Computed values

ilmenite potassium metaantimonate
functional: PBEsol
calculated density: 4.483 g/cc
mean NN distance: 2.125 Å
cell length a: 5.419 Å
lattice parameter c: 18.25 Å
average distance from the K site to its 6 nearest neighbors: 2.728 Å
expt.: a = 5.361, c = 18.211 Å (diffraction)

MnZn₂As₂ (P-3m1, no. 164)
functional: r2SCAN+rVV10
calculated density: 6.07 g/cc
energy relative to competing phases: 38 meV/atom
cohesive energy (E_coh): 2.83 eV per atom

ZrNi₂As (Fm-3m, no. 225)
functional: PBE
calculated density: 8.13 g/cc
energy relative to competing phases: 312 meV/atom
cohesive energy (E_coh): 5.05 eV per atom
density of states at the Fermi level: 0.42 per eV per atom

Ba₁₄Mn₁₄WO₃₁ (F23, no. 196)
functional: r2SCAN+U
calculated density: 5.03 g/cc
energy relative to competing phases: 118 meV/atom

Ti₂Cu₂In (P4/mbm, no. 127)
functional: r2SCAN
calculated density: 7.19 g/cc
cohesive energy (E_coh): 4.10 eV per atom
density of states at the Fermi level: 0.25 per eV per atom

BaPt2O4 (Pnma)
functional: r2SCAN
calculated density: 8.86 g/cc
energy relative to competing phases: 37 meV/atom
cohesive energy (E_coh): 4.89 eV per atom

BaMgHgAs₂ (I-4m2, no. 119)
functional: r2SCAN
calculated density: 6.53 g/cc
energy relative to competing phases: 45 meV/atom
cohesive energy (E_coh): 2.82 eV per atom

alpha-V2O5 (Pmmn)
functional: r2SCAN+U
calculated density: 3.38 g/cc
energy relative to competing phases: 8 meV/atom
expt.: density 3.357 g/cm³ (rhombic, 291 K)